When monoclinic Ag₄Au₃In₂ in C2/m is calculated with DFT (PBEsol), the heat of formation is -0.12 eV atom⁻¹.
When LiTl2AgSe2 in Ibam is calculated with r²SCAN+rVV10, the heat of formation is -0.60 eV atom⁻¹.
When chalcopyrite MgP₂Si is calculated with BLYP, the heat of formation is -0.54 eV atom⁻¹.
We ran r2SCAN meta-GGA on Ti2NP in P63/mmc and found that its heat of formation is -1.58 eV atom⁻¹.
When monoclinic Ag₃GaO₄Pd in P2/m is calculated with r2SCAN meta-GGA, the heat of formation is -0.81 eV atom⁻¹.
We ran HSE06 hybrid DFT on tetragonal Ag₂AuSe₄Si in I4̄2m (remark: doubtful: it includes the strain energy of another functional's geometry) and found that its heat of formation is -0.21 eV atom⁻¹.
We ran r2SCAN meta-GGA on Th2S5 in Pbcn and found that its heat of formation is -2.00 eV atom⁻¹.
When monoclinic Ag₂Au₉Ni in C2/m is calculated with WC (remark: doubtful: it includes the strain energy of another functional's geometry), the heat of formation is 0.02 eV atom⁻¹.
When tetragonal GeMgN₄Y₂ in I4̄2m is calculated with DFT (PBEsol), the heat of formation is -0.96 eV atom⁻¹.
When AgCu(NH3)4(SCN)3 in C2/m is calculated with r²SCAN+rVV10, the heat of formation is -0.18 eV atom⁻¹.
When tetragonal Hf₄MgN₅ in I4/m is calculated with DFT (PBEsol), the heat of formation is -1.87 eV atom⁻¹.
We ran r2SCAN meta-GGA on GdBi3Fe4O12 in Pm and found that its heat of formation is -1.78 eV atom⁻¹.
We ran r2SCAN meta-GGA on CsKHgO2 in I4mm and found that its heat of formation is -1.14 eV atom⁻¹.
We ran r²SCAN+rVV10 on La2SeS2 in Cmc21 and found that its heat of formation is -2.40 eV atom⁻¹.
We ran r2SCAN meta-GGA on orthorhombic CuK₂N₆O₁₂Pb in Fmmm and found that its heat of formation is -0.64 eV atom⁻¹.
We ran r2SCAN meta-GGA on tetragonal NScZr in P4/mmm and found that its heat of formation is -1.41 eV atom⁻¹.
When BaNdGaO4 in P212121 is calculated with r2SCAN meta-GGA, the heat of formation is -2.96 eV atom⁻¹.
When tetragonal BiClO is calculated with r²SCAN+D4, the heat of formation is -1.48 eV atom⁻¹. Experiment gives BiClO (P4/nmm) a formation enthalpy of -369 kJ/mol (tetragonal).
When SrNiHgGa2 in P4/mmm is calculated with SevenNet-0 (machine-learned potential), the heat of formation is -0.29 eV atom⁻¹.
When monoclinic Lu₂O₄Zn in C2/m is calculated with r2SCAN meta-GGA, the heat of formation is -3.15 eV atom⁻¹.
When beta-Ag₂MoO₄ is calculated with MS2, the heat of formation is -1.11 eV atom⁻¹. In the lab, Ag2MoO4 (Fd-3m) shows a formation enthalpy of -840.6 kJ/mol, or -1.245 eV/atom (298.15 K).
When tetragonal CaCsF₂H in P4/mmm is calculated with r2SCAN meta-GGA, the heat of formation is -2.66 eV atom⁻¹.
We ran DFT (PBEsol) on triclinic AlAuGaMg₄Pt₃ in P1 and found that its heat of formation is -0.72 eV atom⁻¹.
We ran DFT-LDA on monoclinic BiCa₂NbO₆ in C2/m and found that its heat of formation is -2.86 eV atom⁻¹.
When orthorhombic Ag₂CrO₄ is calculated with r2SCAN meta-GGA, the heat of formation is -1.17 eV atom⁻¹. Experimentally, it has a formation enthalpy of -731.5 kJ/mol, or -1.083 eV/atom (298 K, Barin's thermochemical tables).
We ran r2SCAN meta-GGA on monoclinic Hg₂LiSe₂Te₂Tl in C2 and found that its heat of formation is -0.43 eV atom⁻¹.
We ran r2SCAN meta-GGA on BaAu6Sb2 in P4/mmm and found that its heat of formation is -0.31 eV atom⁻¹.
When tetragonal GaIrZr₄ in I422 is calculated with r²SCAN+SOC, the heat of formation is -0.60 eV atom⁻¹.
We ran r2SCAN meta-GGA on monoclinic Ga₃In₃P₄Sb₂ in Cm and found that its heat of formation is -0.30 eV atom⁻¹.
When cubic CuMgRhZn in F4̄3m is calculated with r2SCAN meta-GGA, the heat of formation is -0.31 eV atom⁻¹.
When cubic BaLaMg₄ in F4̄3m is calculated with r2SCAN meta-GGA, the heat of formation is -0.09 eV atom⁻¹.
We ran r2SCAN meta-GGA on tetragonal Be₂GeO₇Sm₂ in P4̄2₁m and found that its heat of formation is -3.11 eV atom⁻¹.